Simulation summary

TaCoP2 (Pnma); r2SCAN meta-GGA; V/N: 13.4 Å3/atom
Mg3Ag6Ga (P21/m); r2SCAN meta-GGA; V/N: 17.5 Å3/atom
BaOsFeO6 (P312, trigonal); GGA-PBEsol (remark: doubtful); V/N: 14.0 Å3/atom
L11 CuNi; r²SCAN+rVV10; V/N: 10.8 Å3/atom
Ba4Au3Ge20 (Pm-3n); AM05; V/N: 23.3 Å3/atom; vs lab value: volume 23.32 Å³/atom (diffraction)
Nb29N49 (Cm, monoclinic); GGA-PBEsol; V/N: 13.0 Å3/atom
SrCuOSe (P6_3mc, hexagonal); r2SCAN meta-GGA; V/N: 19.8 Å3/atom
ZrTiO4 (C2, monoclinic); GGA-PBEsol; V/N: 12.8 Å3/atom
SrMg2O3 (Immm, orthorhombic); SevenNet-0 (machine-learned potential); V/N: 12.6 Å3/atom
CdZn(SeCN)4 (I-4, tetragonal); r2SCAN meta-GGA; V/N: 22.1 Å3/atom; vs lab value: volume 21.24 Å³/atom (291 K, diffraction)
Cu2NiSn (P4/mmm, tetragonal), -4.5% axial strain in the [110] direction; HSE06 hybrid DFT; V/N: 13.4 Å3/atom; vs lab value: unstrained Cu2NiSn (Fm-3m): volume 13.26 Å³/atom (diffraction)
Sc2Fe2Ge2C (C2/m, monoclinic); r2SCAN meta-GGA; V/N: 14.8 Å3/atom